Simulation summary

| crystal | symmetry | case | method | cell volume per atom [Å³ per atom] | experimental value |
|---|---|---|---|---|---|
| HfScZn4 | P63mc | - | PBEsol | 16 | - |
| RhIr2Al4 | R-3m | - | r2SCAN | 15 | - |
| Ga2Y6Zn | Immm | - | r2SCAN | 27 | - |
| CaAgAsO4 | Cmcm | - | r2SCAN | 14 | - |
| Ti2Ge2O5 | P-4m2 | - | r²SCAN+U | 13 | - |
| Ba2Au4Ga3Ge | P-4m2 | - | r2SCAN | 23 | - |
| ordered Ga0.75Al0.25As | P3m1 | - | LDA | 22 | - |
| AlIrRhTi | I-4m2 | - | r²SCAN+SOC | 14 | - |
| Ni9Zn2Ga | P4/mmm | - | r2SCAN | 11 | - |
| BrCl2K3 | P-3m1 | - | r2SCAN | 33 | - |
| Rb2TlVSe4 | I-42m | - | r²SCAN+rVV10 | 32 | - |
| Cu2Fe2Pt3 | Cmmm | - | r2SCAN | 14 | - |
| GeNi3 | P63/mmc | [1-100] axis strained uniaxially by -1.2% | PBEsol | 11 | - |
| AuScSn | P-62m | - | PET-MAD-S 1.6 (machine-learned potential) | 21 | AuScSn (F-43m): volume 22.04 Å³/atom (diffraction) |
| AuFrS | Cmcm | - | r2SCAN | 40 | - |
| Sc2NbCrC3 | Cmcm | - | r2SCAN | 13 | - |